First-principles data

r2SCAN meta-GGA gives rock-salt NbC [Fm-3m, no. 225] (uniaxially strained by +2.4% along [110]) (remark: without LO-TO splitting) a highest Γ-point phonon frequency of 521 cm-1. Measurements on unstrained NbC (Fm-3m) find a zone-centre TO phonon of 567 cm⁻¹ (zone-centre optical mode, TO and LO not distinguished). DFT (PBEsol) predicts that NiPtGeSi(0 1 0) surface [P21/m, no. 11] (5.3-Å-thick slab) has a D(E) averaged from about 0.2 eV below to about 0.2 eV above EF of 0.564 states/eV per atom. DFT (PBEsol) gives RuMo [R-3m] an average volume per atom of 14.4 Å³ per atom. r2SCAN meta-GGA predicts that PbTeO3 [P21/c] has an average volume per atom of 18.3 Å³ per atom. Measurements on PbTeO3 (C2/c) find a volume of 17.46 Å³/atom (295 K, diffraction). HSE06, of the electrons alone, at long wavelengths gives BiNbO4 [C2/c] a birefringence Δn of 0.169 and a refr. index of 2.386. r2SCAN meta-GGA gives BaNb2O5 [I-4m2] an optical transmission window width above the lowest-energy plasmon of 1.73 eV, a bandwidth of hyperbolic dispersion of 1.08 eV, a chroma in the L*a*b* color space of 56, a L* colour parameter of 59, an a* (redness/greenness) of 37 and a CIELAB yellow-blue coordinate b* of 43. a learned potential, on a structure that the potential relaxed and DFT didn't predicts that CrLi3N3 [C2221, no. 20] has a volume of the MLFF-optimized structure without DFT optimization of 10.00 Å³ per atom, an energy of formation ΔEf from a machine-learned interatomic potential at the geometry optimized with that potential rather than DFT of -0.458 eV per atom and a MLIP energy above competing phases (MLIP-relaxed structure, no DFT relaxation) of 160 meV/atom. r2SCAN meta-GGA gives K4ZnP2 [R-3m] a formation energy ΔEcp relative to the most competing phases of -75 meV/atom.